triclinic Sn5La12S28 (P1, no. 1) / r2SCAN+rVV10 / mean atoms-in-molecules (AIM) charge on La: 1.95 e / mean atoms-in-molecules (AIM) charge on Sn: 1.60 e / mean atoms-in-molecules (AIM) charge on S: -1.12 e
hexagonal BiNa2Rb4P (P-6m2, no. 187) / HSE / calculated smallest direct band-gap energy E_g,dir: 0.44 eV / calculated fundamental gap including spin–orbit effects: 0.00 eV
anticotunnite Li2O, Zn-on-Li substitution (Zn_Li), Wyckoff position 4c at (0.14, 0.25, 0.58) / r2SCAN with HSE06 band edges / (+/-) transition level above the valence band: 5.10 eV / (+/-) transition level below the conduction band: 2.39 eV / (-/2-) double acceptor level above the valence band: 5.82 eV / (-/2-) double acceptor level below the conduction band: 1.67 eV / (2-/3-) triple acceptor level above the valence band: 6.17 eV / (2-/3-) triple acceptor level below the conduction band: 1.32 eV
RuB (P63/mmc) / GGA-PBEsol / compression modulus: 330 GPa [lab value: RuB (P-6m2): bulk modulus = 261 GPa (powder)]
orthorhombic PtLa2Ge3 (Fmmm, no. 69) / r²SCAN / bare conduction-electron plasma energy E_p: 2.83 eV / lowest principal unscreened plasma frequency: 2.67 eV / lowest volume plasmon energy E_p: 13.48 eV / solar absorptivity of the opaque material: 51 % / visible light transmittance of a 10 nm film: 28 % / width of the photon-energy range with hyperbolic dispersion: 0.00 eV
TiHSeBr (R3m) / r2SCAN+rVV10 / density of states effective mass for electrons: 5.1 mₑ / effective density of states at the conduction band edge at room temperature: 2.9e+20 cm⁻³ / energy of the next conduction band above the lowest one: 0.29 eV / effective mass of holes: 0.97 mₑ / m*_DOS,h: 3.0 mₑ / 300 K effective density of valence-band states N_V: 1.3e+20 cm⁻³
monoclinic Sc6ZnS5 (C2/m, no. 12) / r²SCAN / width of the photon-energy range with hyperbolic dispersion: 0.00 eV / average interband ε₂ between 800 and 2500 nm: 26
rhombohedral Al3Co2(10-11) surface (R-3m, no. 166), d_slab = 4.7 Å / HSE / magnetic moment: 0.6 μB per atom